DFT results

Compound, Space group, Theory, Result, experiment
C6H16Cu2N2O12, P-1, r2SCAN+rVV10, calculated smallest direct gap 1.99 eV, -
magnesium germanium nitride (MgGeN2), I-42d, HSE06, calculated smallest direct gap 3.96 eV; calculated electronic band gap Eg with SOC included 3.96 eV, "MgGeN2 (Pna21): band gap 4.28 eV (film, optical transmittance)"
K3Sb4O10(BO3), P-1, HSE06, calculated smallest direct gap 4.07 eV; calculated electronic band gap Eg with SOC included 3.97 eV; calculated lowest direct energy gap with spin–orbit effects 4.08 eV, -
Sr3CdBr8, C222, HSE06, calculated smallest direct gap 4.80 eV; calculated electronic band gap Eg with SOC included 4.76 eV, -
C6H20I4N2O2Pb, P21/c, HSE06, calculated smallest direct gap 2.56 eV; calculated electronic band gap Eg with SOC included 1.64 eV; calculated lowest direct energy gap with spin–orbit effects 1.64 eV, -
C14H26N4O10, P-1, HSE06, calculated smallest direct gap 4.41 eV; calculated electronic band gap Eg with SOC included 4.39 eV, -
Li3Ce2NpS6, C2/m, HSE06, calculated smallest direct gap 2.04 eV, -
CaWON2, P1, HSE06, calculated smallest direct gap 3.76 eV; calculated electronic band gap Eg with SOC included 3.52 eV; calculated lowest direct energy gap with spin–orbit effects 3.71 eV, -